First-principles data

- IrYTe (space group F4̄3m, no. 216): r2SCAN meta-GGA enthalpy of formation -1.01 eV/atom
- TiHfN₂ (space group P6̄m2, no. 187): PET-OMAD-S (machine-learned potential) lowest Γ-point phonon frequency excluding acoustic modes (imaginary reported as negative) 184.2 cm-1
- SiH (space group P-3m1), sheet, 2 layers: rev-vdW-DF2 cleavage energy 0.19 J m⁻²
- MoWTaP₃ (space group P3m1, no. 156): SevenNet-0 (machine-learned potential) Hill shear modulus 62.92 GPa, Hill Young's modulus E_H 172.4 GPa, second-order elastic constant C11 248.4 GPa, second-order elastic constant C12 165.6 GPa, second-order elastic constant C13 222.8 GPa, second-order elastic constant C33 413.8 GPa
- AlRu₃(010) surface (space group Immm, no. 71), d_slab = 4.3 Å: optB88-vdW computed energy band gap 0.00 eV
- CuAu-ordered Ga₂AsSb (space group P4̄m2, no. 115), biaxially strained by +1.2% in the (001) plane: DFT (PBEsol) E_strained − E_unstrained 1.974 meV atom⁻¹, average in-plane stress (σ_xx + σ_yy)/2 (tensile > 0) 1.043 GPa
- Ba₂CsCl₅ (space group I4/mcm, no. 140): HSE06 hybrid DFT computed minimum direct energy gap 6.38 eV
- BiCaO₂Cl (space group R3̄m, no. 166): HSE06 hybrid DFT computed energy band gap 3.18 eV
- Nb2RuC (space group P63/mmc): DFT (PBEsol) (remark: without LO-TO splitting) ω_max(Γ) 648 cm-1
- ScFeO₃ (space group R3m, no. 160): HSE06 hybrid DFT computed minimum direct energy gap 3.28 eV, calculated density 4.40 g/cm3
- SnTaTe₄ (space group P2/m, no. 10), 2D slab, 2-layer slab: PBE+D3(BJ) cleavage energy 0.52 J m⁻²
- Al₂PAs (space group R3̄m, no. 166): MACE-MPA-0 (machine-learned potential) enthalpy of formation -0.28 eV/atom
- YLaCF (space group P3̄m1, no. 164): r2SCAN meta-GGA average volume per atom 18.7 Å³ per atom
- Ni2CoSe4 (space group Fd-3m), double counting: fixed, kelvin: 600: PBEsol+DMFT at 600 K with a fixed double counting, paramagnetic band gap of the paramagnetic state from DMFT 0.0 eV, DMFT mass enhancement 1.4, γ per formula unit (DMFT) 14.2 mJ/(mol K²), largest long-lived local moment along one axis in paramagnetic DMFT 0.4 μ_B, largest single-axis instantaneous local moment from dynamical mean-field theory 1.61 μ_B
- Fe2O3·H2O (space group P2/c): r2SCAN+U+rVV10 enthalpy of formation -1.41 eV/atom [measured: FeOOH (goethite, Pnma): formation enthalpy = -558.1 kJ/mol (298 K)]
- PdZrSi (space group Pnma, no. 62): r2SCAN meta-GGA net magnetization 0.00 Bohr magnetons per atom
- PbIF (lead fluoroiodide) (space group I4/mmm, no. 139): HSE06 hybrid DFT computed minimum direct energy gap 3.30 eV
- InKS₂ (space group C2/c, no. 15): r2SCAN meta-GGA average volume per atom 28.4 Å³ per atom [measured: volume = 27.91 Å³/atom (diffraction)]
- MnWSb (space group F4̄3m, no. 216): HSE06 hybrid DFT computed energy band gap 0.26 eV
- TiZr₂Pb₃O₉ (space group P3m1, no. 156): DFT (PBEsol) mean clamped-ion dielectric constant 6.618, static refractive index n(0) averaged over directions 2.573, optical anisotropy Δn (n_e − n_o) -0.088
- SbAsP₂Se₆ (space group Cm, no. 8): vdW-DF-cx area-normalized exfoliation energy 28.8 meV/Å^2
- Al₅NiYSi (space group R3m, no. 160): DFT (PBE) average volume per atom 19.0 Å³ per atom
- SnPbSSe (space group P3m1, no. 156): DFT (PBEsol) unit-cell parameter a 4.072 Å, c-axis lattice parameter 7.466 Å, calculated density 6.766 g/cm3, average nearest-neighbor distance ⟨d_NN⟩ 2.861 Å, minimum interatomic distance 2.847 Å
- bcc molybdenum: DFT (PBE) average volume per atom 15.8 Å³ per atom [measured: volume = 15.57 Å³/atom (diffraction)]
- Fe₄Ac₂Sr₂O₁₁ (space group P4/mmm, no. 123): r2SCAN meta-GGA max. atomic moment 3.64 μ_B, saturation magnetic polarisation J_s 0.00 T, lowest energy among non-FM spin configurations, referenced to FM -243 meV per magnetic atom
- Nb₂BiNaS₄ (space group R3̄m, no. 166): r2SCAN+rVV10 net magnetization 0.00 Bohr magnetons per atom
- BSCl (space group Amm2, no. 38): HSE06 hybrid DFT computed energy band gap 3.32 eV
- FeRbF₃ (space group I4/mcm, no. 140): r2SCAN meta-GGA max. AM spin splitting 0.03 eV, mean altermagnetic band splitting 0.009 eV, stabilization energy of the best altermagnetic state over the best non-altermagnetic state 11.6 meV per magnetic atom
- Cd2BeSe3 (space group I-4m2): PET-OMAD-S (machine-learned potential) average volume per atom 24.0 Å³ per atom
- HfTi2O3N2 (space group Cmcm): r2SCAN meta-GGA enthalpy of formation -2.72 eV/atom
- PbP₂N₄ (space group Cm, no. 8): r2SCAN+rVV10 pressure derivative of the average refractive index (dn/dP) 1.67 10⁻³ per GPa, maximum stress-optic coefficient 18.03 per TPa, max. AOFM for longitudinal acoustic waves 2.30 10⁻¹⁵ s³/kg, max. Brillouin FOM (n⁷p²/ρv) 202.5 10⁻⁹ m² s/kg
- AlBN2 (space group P3m1), +1.2% biaxial strain in the (10-10) plane: DFT (PBE) average volume per atom 8.5 Å³ per atom